Calculated properties

Zinc incorporated on the aluminum sublattice adjacent to an aluminum vacancy defect ($\mathrm{Zn_{Al}}$–$\mathrm{v_{Al}}$) in α-aluminium oxide was studied in DFT-HSE06 (remark: Zn_Al–v_Al(+2) can rearrange into a lower defect; Zn_Al–v_Al can rearrange into a lower defect; v_Al(+2) can rearrange into a lower defect; the host may rearrange around v_Al(+2); v_Al can rearrange into a lower defect), where its pair binding energy ($\mathrm{Zn_{Al}}^{0}$ + $\mathrm{v_{Al}}^{2+}$ ⇌ ($\mathrm{Zn_{Al}}$-$\mathrm{v_{Al}}$)$^{2+}$, isolated defects minus complex) equals 0.09 eV.
Zr$_{3}$Pt$_{2}$AuAl$_{3}$ (No. 189) was studied in DFT-r2SCAN (remark: metallic, and in good metals electrons carry most of the heat), where its bulk modulus divided by modulus of rigidity equals 2.37, its v$_{l}$ equals 5.05 km/s, its speed of sound (transverse waves) equals 2.63 km/s, its average sound speed v$_{avg}$ equals 2.94 km/s, its T$_{D}$ equals 334 K and its glass limit of κ$_{lat}$ equals 0.83 W/mK.
Zr$_{2}$Pt$_{2}$In (No. 127) was studied in DFT-r2SCAN, where its EFG tensor eigenvalue V$_{zz}$ for Zr equals 8.62 ×10²¹ V/m², its asymmetry parameter η of the Zr EFG tensor equals 0.44, its Zr quadrupolar coupling constant C$_{Q}$ (absolute value) equals 36.7 MHz, its highest-frequency Zr NQR line equals 10.6 MHz, its EFG tensor eigenvalue V$_{zz}$ for In equals 8.06 ×10²¹ V/m² and its asymmetry parameter η of the In EFG tensor equals 0.00.
Within MACE-MPA-0 (machine-learned potential), AlIn$_{5}$P$_{4}$Sb$_{2}$ (No. 8) is found to have a VRH shear modulus G of 24.60 GPa, a Young's modulus (Voigt–Reuss–Hill average) of 64.71 GPa, a Voigt-Reuss-Hill Poisson ratio ν$_{VRH}$ of 0.315, a Vickers hardness H$_{V}$ from an empirical formula of 3.715 GPa, a speed of sound (longitudinal, polycrystalline) of 4.383 km/s and a v$_{t}$ (polycrystal) of 2.277 km/s.
NaLiTeCl$_{6}$ (No. 163) was studied in r2SCAN+rVV10, where its mean Bader charge on sodium atoms equals 0.89 e, its mean Bader charge on lithium atoms equals 0.91 e, its mean Bader charge on tellurium atoms equals 1.86 e and its mean Bader charge on chlorine atoms equals -0.61 e.
RbAgRe$_{2}$O$_{8}$ (No. 12) was studied in r2SCAN shifted to the HSE06 gap, where its absorption threshold for vertical transitions at α = 1 μm⁻¹ equals 4.30 eV, its calculated blueshift of the absorption onset from the bandgap equals 0.08 eV, its absorption threshold for vertical transitions at α = 10 μm⁻¹ equals 4.66 eV, its α$_{direct}$ at λ = 589 nm equals 0.00 per μm and its theoretical maximum power conversion efficiency of a 0.5 μm thick solar cell from direct absorption equals 0.0 %.
Ca$_{4}$Bi$_{6}$O$_{13}$ (No. 38) (at 15 GPa) was studied in DFT (LDA), where its calculated bandgap energy equals 1.76 eV. Experiment gives Ca4Bi6O13 (Amm2) at ambient pressure a band gap of 2.82 eV (powder, diffuse reflectance).
Within DFT-r2SCAN, LaAg$_{6}$Si$_{2}$ (No. 123) is found to have a n(La 5d) per atom summed over filled states of 2.3, a centre of gravity of the occupied La 5d states with respect to the Fermi energy of -2.60 eV, a n(La 4f) per atom summed over filled states of 0.2, a centre of gravity of the occupied La 4f states with respect to the Fermi energy of -2.09 eV, a n(Ag 4d) per atom summed over filled states of 9.8 and a centre of gravity of the occupied Ag 4d states with respect to the Fermi energy of -4.99 eV.